First-principles data

Gd2NiCoO6 in R-3
functional: r2SCAN+U
remark: the magnetic order is undecided
net magnetization: 1.70 μ_B/atom

KYS2 in R-3m
functional: DFT (r2SCAN)
E_f: -2.19 eV/atom

Zr3Al4C6 in R-3m
functional: DFT (r2SCAN)
net magnetization: 0.00 μ_B/atom

LiNiCrF6 in R3
functional: DFT (r2SCAN)
D_calc: 3.89 g cm⁻³
cohesive energy per atom: 4.49 eV/atom

B2O3 in C2
functional: DFT (r2SCAN)
r2SCAN-calculated ε_inf: 1.48

Si5CGe4 in R3m, (11-20) facet, film 5.6 angstroms in thickness
functional: DFT (PBEsol)
density of states N(E) averaged over approximately E_F ± 0.2 eV: 0.324 states/eV per atom

Pd3HgTlSe2 in R-3m
functional: PET-OMAD, quasi-harmonic to first order (on a structure that the potential relaxed and DFT didn't)
α_L (directional avg., 300 K, ML potential): 19.6 ×10⁻⁶ K⁻¹
axial thermal expansivity along a at T = 300 K using a machine-learned force field: 11.9 ×10⁻⁶ K⁻¹
α_b (300 K, MLIP): 11.9 ×10⁻⁶ K⁻¹
coefficient of linear thermal expansion parallel to c at 300 K (machine learning force field): 35.1 ×10⁻⁶ K⁻¹

CdZnSe2 in P-4m2, -3% [001] uniaxial strain, lateral dimensions fixed
functional: PBE+D3(BJ)
energy relative to the unstrained structure: 5.756 meV/atom
axial stress under uniaxial loading (tensile positive): -2.320 GPa

Fe2CoB in I-4
functional: DFT (r2SCAN)
V/N: 9.6 Å³ per atom

Cu3MnO5 in C2221, transition: Curie
functional: LDA force theorem
θ_CW (magnetic force theorem): 211 K
width of the magnon spectrum from force-theorem calculations: 80 meV

Fe7Co4Si5 in I-42m
functional: DFT (r2SCAN)
D_calc: 7.48 g cm⁻³
energy above the lowest-energy combination of other phases: 30 meV/atom
cohesive energy per atom: 4.99 eV/atom
DOS at E_F: 0.33 per eV per atom

full-Heusler Fe2VGa, double counting: fixed, kelvin: 600
functional: PBEsol+DMFT at 600 K with a fixed double counting, paramagnetic
charge gap of the paramagnetic DMFT solution: 0.0 eV
ratio of the DMFT effective mass to the band mass: 1.5
DMFT electronic specific heat coefficient per formula unit: 1.5 mJ/(mol K²)
largest long-time local moment (z component, paramagnetic DMFT): 0.2 Bohr magnetons
maximum root-mean-square z component of the instantaneous local moment in DMFT: 1.76 Bohr magnetons

CsCoCrF6 in C2/m
functional: r2SCAN+U
E_f: -2.89 eV/atom

YCu4Al8 in I4/mmm
functional: DFT (r2SCAN)
net magnetization: 0.00 μ_B/atom

Ba2FeOsO6 in Fm-3m
functional: DFT (PBE)
D_calc: 7.69 g cm⁻³
energy above the lowest-energy combination of other phases: 11 meV/atom
cohesive energy per atom: 5.49 eV/atom
DOS at E_F: 0.16 per eV per atom

Cs4CaCl6 in R-3c
functional: r2SCAN+rVV10
V/N: 36.0 Å³ per atom

AgCuSe in P4/nmm
functional: DFT (r2SCAN)
computed energy gap: 0.00 eV

Bi4Re2O13 in Pc
functional: r2SCAN+rVV10
D_calc: 7.59 g cm⁻³
energy above the lowest-energy combination of other phases: 18 meV/atom
cohesive energy per atom: 4.89 eV/atom

SrCa in P4/mmm
functional: PET-OMAD-S (machine-learned potential)
transverse acoustic velocity v_T in polycrystalline form: 1.803 km/s
θ_D^el: 167.0 K

MoSI in F-43m
functional: r2SCAN+rVV10
net magnetization: 0.00 μ_B/atom

zinc-blende GaAs in F-43m, +1.6% uniaxial strain along [110], other dimensions held
functional: SevenNet-0 (machine-learned potential)
softest optical mode frequency at q = 0 (negative if unstable): 212.5 cm-1

RuCu in Pm-3m
functional: DFT (LDA)
computed energy gap: 0.00 eV

WTaGe2Si2 in P4/mmm
functional: MACE-MPA-0 (machine-learned potential)
E_f: -0.17 eV/atom

WNiPt in Imm2
functional: DFT (PBEsol)
electrical resistivity at 300 K: 16.7 micro-ohm cm

Sr2TaMoO6 in Fm-3m
functional: r2SCAN+U
magnetization: 0.00 T

WCu2Pt in P4/mmm
functional: DFT (r2SCAN)
directionally averaged resistivity–mean free path product: 6.942 10⁻¹⁶ Ω m²
ρλ perpendicular to the c-axis: 5.438 10⁻¹⁶ Ω m²
c-axis resistivity scaling figure of merit (ρ_0λ): 15.55 10⁻¹⁶ Ω m²
Poisson's ratio (Hill): 0.423
isotropic aggregate V_P: 4.170 km/s
transverse acoustic velocity v_T in polycrystalline form: 1.523 km/s

VCuI2F in C2/m
functional: DFT (PBEsol)
net magnetization: 0.00 μ_B/atom

Mo3Tc2 in R-3m
functional: r2SCAN+rVV10
net magnetization: 0.00 μ_B/atom

orthorhombic CaCl2 in Pnnm
functional: TPSS
remark: doubtful
average electron effective mass: 0.96 m_0

AlB2-type VB2, external pressure of 10 GPa
functional: DFT (PBEsol)
V/N: 7.4 Å³ per atom
lab value: VB2 (P6/mmm) at ambient pressure: volume = 7.82 Å³/atom (diffraction)

GaAlNAs in P3m1, Be_Al center, (0001) biaxial strain ε_∥ = -1% (ordered-cell indexing), 1 of 9 sublattice sites
functional: DFT (PBEsol)
density of states N(E) averaged over approximately E_F ± 0.4 eV: 0.145 states/eV per atom

CsLa(SO4)2 in P21/c
functional: DFT (r2SCAN)
net magnetization: 0.00 μ_B/atom